DFT results

Task: estimate the HSE06 result for Br5GaSn2 (No. 2).
Answer: calculated energy gap 3.11 eV

Task: estimate the r²SCAN+rVV10 result for CrSiTe3 (R-3).
Answer: calculated energy gap 0.66 eV
As measured, it has a band gap of 0.4 eV (layered rhombohedral R-3, single crystal, 300 K, UV-visible absorption).

Q: What does r2SCAN give for H6RhSr2 (No. 225)?
A: The calculated energy gap is 0.00 eV.

Task: estimate the PBE0@PBE result for Mg3P2 (No. 164).
Answer: calculated energy gap 2.48 eV
Measurements on Mg3P2 (Ia-3) find a band gap of 1.6 eV (approximate value).

Task: estimate the HSE06 result for Bi2F7Rb (No. 5).
Answer: calculated energy gap 6.69 eV

Task: estimate the r2SCAN result for CMoSiTi (No. 186).
Answer: calculated energy gap 0.00 eV

Q: What does LDA give for Co5Ru (No. 10) (+1% [010] uniaxial strain)?
A: The calculated energy gap is 0.00 eV.

Task: estimate the PBE result for BP (No. 194).
Answer: calculated energy gap 0.00 eV
In experiments on BP (phase not stated), the band gap is 2.1 eV (indirect, approximate).

Task: estimate the HSE06 result for Na2O6TcW (No. 12).
Answer: calculated energy gap 1.08 eV

Q: What does rev-vdW-DF2 give for As2Ge2STe4 (No. 160) (-1% biaxial strain parallel to (0001))?
A: The calculated energy gap is 0.25 eV.

Task: estimate the r2SCAN result for AgAl3Te5 (No. 1) (non-spin-polarized).
Answer: calculated energy gap 1.86 eV

Q: What does HSE06@PBE give for TlYS2 (R-3m)?
A: The calculated energy gap is 1.98 eV.

Task: estimate the r²SCAN+rVV10 result for Pr2PtSi3 (No. 191) (remark: 4f levels left out).
Answer: calculated energy gap 0.00 eV

Q: What does PBE give for MoBe2B (R-3m)?
A: The calculated energy gap is 0.00 eV.

Task: estimate the HSE06 result for rocksalt BaO (No. 225).
Answer: calculated energy gap 3.27 eV
Experimentally, BaO (Fm-3m) has a band gap of 4.2 eV (single crystal).

Q: What does r²SCAN+rVV10 give for Li3Cu4Se4 (C2/m)?
A: The calculated energy gap is 0.00 eV.

Task: estimate the AM05 result for AgAl3 (No. 139).
Answer: calculated energy gap 0.00 eV

Q: What does r²SCAN+D3(BJ) give for rocksalt BrK (under an applied pressure of 1.5 GPa)?
A: The calculated energy gap is 5.39 eV.
In the lab, BrK (Fm-3m) at ambient pressure shows a band gap of 7.4 eV.

Task: estimate the PBE0 result for zinc-blende SiGe (F-43m).
Answer: calculated energy gap 1.86 eV
Experiment gives Si0.5Ge0.5 (alloy, amorphous) an optical gap of 1.43 eV (film, hydrogenated a-Si,Ge:H, about 50 at.% Ge, magnetron sputtered, Tauc plot).

Q: What does HSE06 give for CsF4O2Re (No. 8)?
A: The calculated energy gap is 4.86 eV.

Q: What does HSE06 give for orthorhombic GaLiSe2?
A: The calculated energy gap is 3.21 eV.
When it is measured, the band gap is 3.34 eV (single crystal, 298 K).

Q: What does HSE06 give for CaGa2N2 (No. 187)?
A: The calculated energy gap is 2.18 eV.

Task: estimate the HSE06@PBE result for As2O6Pb (No. 162) (keeping the PbSb2O6 lattice).
Answer: calculated energy gap 1.74 eV

Task: estimate the HSE06 result for CaIn2S4 (No. 166).
Answer: calculated energy gap 1.57 eV
Experiment gives CaIn2S4 (Fd-3m) an optical gap of 2.03 eV (powder, direct, hydrothermal microspheres, UV-Vis DRS Tauc plot).